Zr2BeGeTe (space group P-6m2), element: Ge / r2SCAN+rVV10, harmonic / upper edge divided by lower edge of the lowest-frequency gap in the r2SCAN phonon spectrum (set to 1 without a gap) 1.3 / zero-point energy (r2SCAN) 44.5 meV atom⁻¹ / harmonic vibrational entropy at 298 K from r2SCAN 137.0 J/(mol K) / average vibrational frequency of Ge (r2SCAN) 208 cm^-1 / Ge-sublattice mean force constant at the r2SCAN level 222 N/m / one-dimensional root-mean-square displacement of germanium at 0 K from r2SCAN 0.0359 Å
Sc2TcCu (space group Fm-3m) / r2SCAN, harmonic / upper edge divided by lower edge of the lowest-frequency gap in the r2SCAN phonon spectrum (set to 1 without a gap) 1 / zero-point energy (r2SCAN) 31.9 meV atom⁻¹ / harmonic vibrational entropy at 298 K from r2SCAN 128.4 J/(mol K)
CaSc2Au3 (space group P4/mmm) / r2SCAN, harmonic / upper edge divided by lower edge of the lowest-frequency gap in the r2SCAN phonon spectrum (set to 1 without a gap) 1 / zero-point energy (r2SCAN) 22.2 meV atom⁻¹ / harmonic vibrational entropy at 298 K from r2SCAN 264.6 J/(mol K)
PdPtBe4 (space group Pmn2_1), element: Be / r2SCAN, harmonic / upper edge divided by lower edge of the lowest-frequency gap in the r2SCAN phonon spectrum (set to 1 without a gap) 1.05 / zero-point energy (r2SCAN) 61.9 meV atom⁻¹ / harmonic vibrational entropy at 298 K from r2SCAN 122.4 J/(mol K) / average vibrational frequency of Be (r2SCAN) 433 cm^-1 / Be-sublattice mean force constant at the r2SCAN level 104 N/m / one-dimensional root-mean-square displacement of beryllium at 0 K from r2SCAN 0.0683 Å
delafossite CuRhO2 (space group R-3m) / r2SCAN, harmonic / upper edge divided by lower edge of the lowest-frequency gap in the r2SCAN phonon spectrum (set to 1 without a gap) 1.23 / zero-point energy (r2SCAN) 69.1 meV atom⁻¹ / harmonic vibrational entropy at 298 K from r2SCAN 79.2 J/(mol K)
Y3Zr2N4 (space group C2/m) / r2SCAN, harmonic / upper edge divided by lower edge of the lowest-frequency gap in the r2SCAN phonon spectrum (set to 1 without a gap) 1.23 / zero-point energy (r2SCAN) 54.5 meV atom⁻¹ / harmonic vibrational entropy at 298 K from r2SCAN 193.5 J/(mol K)
CaMg (space group Pm-3m) / r2SCAN, harmonic / upper edge divided by lower edge of the lowest-frequency gap in the r2SCAN phonon spectrum (set to 1 without a gap) 1 / zero-point energy (r2SCAN) 26.2 meV atom⁻¹ / harmonic vibrational entropy at 298 K from r2SCAN 73.6 J/(mol K)
Ga2Al4O9 (space group P-3c1) / r2SCAN, harmonic / upper edge divided by lower edge of the lowest-frequency gap in the r2SCAN phonon spectrum (set to 1 without a gap) 1 / zero-point energy (r2SCAN) 85.9 meV atom⁻¹ / harmonic vibrational entropy at 298 K from r2SCAN 183 J/(mol K)
CsMg4B3N6 (space group P-1), element: Cs / r2SCAN, harmonic / upper edge divided by lower edge of the lowest-frequency gap in the r2SCAN phonon spectrum (set to 1 without a gap) 1.08 / zero-point energy (r2SCAN) 94.0 meV atom⁻¹ / harmonic vibrational entropy at 298 K from r2SCAN 246 J/(mol K) / average vibrational frequency of Cs (r2SCAN) 62 cm^-1 / Cs-sublattice mean force constant at the r2SCAN level 39 N/m / one-dimensional root-mean-square displacement of cesium at 0 K from r2SCAN 0.0513 Å
Zr8Al (space group I4/mmm) / r2SCAN, harmonic / upper edge divided by lower edge of the lowest-frequency gap in the r2SCAN phonon spectrum (set to 1 without a gap) 1.21 / zero-point energy (r2SCAN) 25.7 meV atom⁻¹ / harmonic vibrational entropy at 298 K from r2SCAN 335.7 J/(mol K)
SrF2 (space group P-62m) / r2SCAN, harmonic / upper edge divided by lower edge of the lowest-frequency gap in the r2SCAN phonon spectrum (set to 1 without a gap) 1 / zero-point energy (r2SCAN) 39.5 meV atom⁻¹ / harmonic vibrational entropy at 298 K from r2SCAN 84.6 J/(mol K) [observed: SrF2 (Fm-3m): standard entropy 82.13 J/(mol K) (298 K)]
SrZn5 (space group P6/mmm) / r2SCAN, harmonic / upper edge divided by lower edge of the lowest-frequency gap in the r2SCAN phonon spectrum (set to 1 without a gap) 1 / zero-point energy (r2SCAN) 22.7 meV atom⁻¹ / harmonic vibrational entropy at 298 K from r2SCAN 240.6 J/(mol K)
gamma-LiBO2 / r2SCAN, harmonic / upper edge divided by lower edge of the lowest-frequency gap in the r2SCAN phonon spectrum (set to 1 without a gap) 1 / zero-point energy (r2SCAN) 114.0 meV atom⁻¹ / harmonic vibrational entropy at 298 K from r2SCAN 34.8 J/(mol K) [observed: LiBO2 (P21/c): standard entropy 51.5 J/(mol K) (298.15 K)]
LiBe4H5(BH4)4 (space group P-4) / r2SCAN, harmonic / upper edge divided by lower edge of the lowest-frequency gap in the r2SCAN phonon spectrum (set to 1 without a gap) 1.12 / zero-point energy (r2SCAN) 199.3 meV atom⁻¹ / harmonic vibrational entropy at 298 K from r2SCAN 306 J/(mol K)
Y3InN (space group Pm-3m) / r2SCAN, harmonic / upper edge divided by lower edge of the lowest-frequency gap in the r2SCAN phonon spectrum (set to 1 without a gap) 1.43 / zero-point energy (r2SCAN) 35.0 meV atom⁻¹ / harmonic vibrational entropy at 298 K from r2SCAN 162.5 J/(mol K)
ScTaGe (space group P4/nmm) / r2SCAN, harmonic / upper edge divided by lower edge of the lowest-frequency gap in the r2SCAN phonon spectrum (set to 1 without a gap) 1 / zero-point energy (r2SCAN) 32.3 meV atom⁻¹ / harmonic vibrational entropy at 298 K from r2SCAN 94.8 J/(mol K)
LiNbWO6 (space group R3) / r2SCAN, harmonic / upper edge divided by lower edge of the lowest-frequency gap in the r2SCAN phonon spectrum (set to 1 without a gap) 1.25 / zero-point energy (r2SCAN) 72.1 meV atom⁻¹ / harmonic vibrational entropy at 298 K from r2SCAN 161.1 J/(mol K)
TbCrSi (space group P4/nmm) / r2SCAN, harmonic / upper edge divided by lower edge of the lowest-frequency gap in the r2SCAN phonon spectrum (set to 1 without a gap) 1.29 / zero-point energy (r2SCAN) 34.4 meV atom⁻¹ / harmonic vibrational entropy at 298 K from r2SCAN 95.1 J/(mol K)
BiScS3 (space group R3m) / r2SCAN+rVV10, harmonic / upper edge divided by lower edge of the lowest-frequency gap in the r2SCAN phonon spectrum (set to 1 without a gap) 1.04 / zero-point energy (r2SCAN) 34.9 meV atom⁻¹ / harmonic vibrational entropy at 298 K from r2SCAN 160.5 J/(mol K)
Ba3In2O6 (space group I4/mmm) / r2SCAN, harmonic / upper edge divided by lower edge of the lowest-frequency gap in the r2SCAN phonon spectrum (set to 1 without a gap) 1 / zero-point energy (r2SCAN) 43.8 meV atom⁻¹ / harmonic vibrational entropy at 298 K from r2SCAN 324 J/(mol K)
Ti6MnGe (space group F4_132) / r2SCAN, harmonic / upper edge divided by lower edge of the lowest-frequency gap in the r2SCAN phonon spectrum (set to 1 without a gap) 1 / zero-point energy (r2SCAN) 33.2 meV atom⁻¹ / harmonic vibrational entropy at 298 K from r2SCAN 244.8 J/(mol K)
Ni3Ga (space group Pm-3m) / r2SCAN, harmonic / upper edge divided by lower edge of the lowest-frequency gap in the r2SCAN phonon spectrum (set to 1 without a gap) 1 / zero-point energy (r2SCAN) 36.3 meV atom⁻¹ / harmonic vibrational entropy at 298 K from r2SCAN 114.4 J/(mol K)
La4CuAl3O12 (space group P-1) / harmonic phonons (r2SCAN, with PBEsol+U's Born charges) / upper edge divided by lower edge of the lowest-frequency gap in the r2SCAN phonon spectrum (set to 1 without a gap) 1 / zero-point energy (r2SCAN) 65.5 meV atom⁻¹ / harmonic vibrational entropy at 298 K from r2SCAN 382 J/(mol K) / constant-volume heat capacity at 298 K (r2SCAN, harmonic approximation) 384 J/(mol K)
Sc3SnN (space group Pm-3m) / r2SCAN, harmonic / upper edge divided by lower edge of the lowest-frequency gap in the r2SCAN phonon spectrum (set to 1 without a gap) 1.33 / zero-point energy (r2SCAN) 44.5 meV atom⁻¹ / harmonic vibrational entropy at 298 K from r2SCAN 131.5 J/(mol K)
Sr17LaCoTi6Ge2O36 (space group I4mm) / r2SCAN, harmonic / upper edge divided by lower edge of the lowest-frequency gap in the r2SCAN phonon spectrum (set to 1 without a gap) 1 / zero-point energy (r2SCAN) 56.3 meV atom⁻¹ / harmonic vibrational entropy at 298 K from r2SCAN 1411 J/(mol K)
Sm2GeO5 (space group P2_1/c) / r2SCAN, harmonic / upper edge divided by lower edge of the lowest-frequency gap in the r2SCAN phonon spectrum (set to 1 without a gap) 1.24 / zero-point energy (r2SCAN) 63.6 meV atom⁻¹ / harmonic vibrational entropy at 298 K from r2SCAN 172.8 J/(mol K)
OsGa3 (space group P4_2/mnm) / r2SCAN, harmonic / upper edge divided by lower edge of the lowest-frequency gap in the r2SCAN phonon spectrum (set to 1 without a gap) 1.12 / zero-point energy (r2SCAN) 30.6 meV atom⁻¹ / harmonic vibrational entropy at 298 K from r2SCAN 136.4 J/(mol K)
Rb2In2As2O (space group C2/m) / r2SCAN+rVV10, harmonic / upper edge divided by lower edge of the lowest-frequency gap in the r2SCAN phonon spectrum (set to 1 without a gap) 2.53 / zero-point energy (r2SCAN) 26.6 meV atom⁻¹ / harmonic vibrational entropy at 298 K from r2SCAN 282.1 J/(mol K)
Ba2Sc2O5 (space group Ima2) / r2SCAN, harmonic / upper edge divided by lower edge of the lowest-frequency gap in the r2SCAN phonon spectrum (set to 1 without a gap) 1.02 / zero-point energy (r2SCAN) 53.0 meV atom⁻¹ / harmonic vibrational entropy at 298 K from r2SCAN 217.8 J/(mol K)
rhombohedral LaAlO3 / r2SCAN, harmonic / upper edge divided by lower edge of the lowest-frequency gap in the r2SCAN phonon spectrum (set to 1 without a gap) 1.02 / zero-point energy (r2SCAN) 69.6 meV atom⁻¹ / harmonic vibrational entropy at 298 K from r2SCAN 90.0 J/(mol K)
vaterite LuBO3 (space group C2/c) / r2SCAN, harmonic / upper edge divided by lower edge of the lowest-frequency gap in the r2SCAN phonon spectrum (set to 1 without a gap) 1.03 / zero-point energy (r2SCAN) 94.6 meV atom⁻¹ / harmonic vibrational entropy at 298 K from r2SCAN 76.5 J/(mol K)
α-Al2O3 (space group R-3c) / r2SCAN, harmonic / upper edge divided by lower edge of the lowest-frequency gap in the r2SCAN phonon spectrum (set to 1 without a gap) 1 / zero-point energy (r2SCAN) 93.3 meV atom⁻¹ / harmonic vibrational entropy at 298 K from r2SCAN 51.0 J/(mol K) [observed: standard entropy 50.9 J/(mol K) (298.15 K, evaluated compilation)]